Calculated properties

Q: What does hybrid DFT (HSE06) give for Cl4 Cs1 In1 K2 (space group No. 10)?
A: The mean atomic volume is 35.2 Å³/atom.

Task: estimate the DFT (r2SCAN) result for Co1 I1 K1 O6 (space group No. 149).
Answer: heat of formation -0.92 eV atom⁻¹

Task: estimate the DFT (r2SCAN) result for the (001) surface of CoIr3 (space group C2/m) (ending in half a plane of Co over Ir).
Answer: sphere-integrated magnetisation of the outermost cobalt atoms 2.21 μ_B

Task: estimate the HSE06+D3 result for Ca1 H6 Sr2 (space group No. 164).
Answer: calculated lowest direct bandgap 3.77 eV, calculated band gap including spin-orbit coupling 1.42 eV, D_calc 2.75 g cm⁻³ and formation energy with respect to competing phases 54 meV atom⁻¹

Task: estimate the DFT (r2SCAN) result for Au3 Ga1 Pd4 (space group No. 139).
Answer: ε2^inter(0.5 eV) 135, ε2^inter(0.75 eV) 79, ε2^inter(1 eV) 40, ε2^inter(1.25 eV) 35, ε2^inter(1.5 eV) 26 and ε2^inter(2 eV) 18

Q: What does hybrid DFT (HSE06) give for C9H6O7Sr (space group No. 2)?
A: The calculated lowest direct bandgap is 4.30 eV and the calculated band gap including spin-orbit coupling is 4.30 eV.

Task: estimate the DFT (r2SCAN) result for the (110) B1 Co2 surface (space group No. 140) (terminated by 2 Co, with Co beneath).
Answer: work function Φ 4.72 eV

Q: What does DFT (r2SCAN) give for As4 Fe1 La2 Ni3 (space group No. 115)?
A: The heat of formation is -0.86 eV atom⁻¹.

Task: estimate the r2SCAN+rVV10 result for a 2D slab of In1 S4 Tl5 (space group No. 12) (N = 2 layers).
Answer: cleavage energy Ecl 0.43 J/m2

Task: estimate the MACE-MPA-0+D3(BJ) (machine-learned potential) result for C4H9PO4Se (space group No. 7).
Answer: heat of formation -0.56 eV atom⁻¹

Task: estimate the DFT (r2SCAN) result for As3 Ga3 Ti10 (space group No. 189).
Answer: lightness (L*) 79, CIE a* -3, CIE b* 10 and C* value in CIELAB color space 11

Task: estimate the DFT (r2SCAN) result for Ag1 Cu4 Ir1 Ni1 (space group No. 8).
Answer: mean atomic volume 12.6 Å³/atom

Q: What does PET-OMat-S (machine-learned potential) give for InTaNi2 (space group P4/mmm)?
A: The heat of formation is -0.17 eV atom⁻¹.

Task: estimate the r2SCAN+rVV10 result for Ta2Sb2S7 (space group Imm2).
Answer: K0 25 GPa

Task: estimate the r2SCAN+rVV10 result for Cl3 Y2 (space group No. 12) (temperature: 300 K).
Answer: cubic-to-harmonic force ratio in percent at classical thermal displacements 20, percentage contribution of four-phonon processes to the scattering of heat-carrying phonons 6 and wave-like tunneling share of κL in percent 3

Task: estimate the PBE0 result for H3 In1 O3 (space group No. 148).
Answer: calculated lowest direct bandgap 5.50 eV
In experiments on H3 In1 O3 (cubic, Im-3), the band gap is 4.99 eV (powder, UV-vis diffuse reflectance).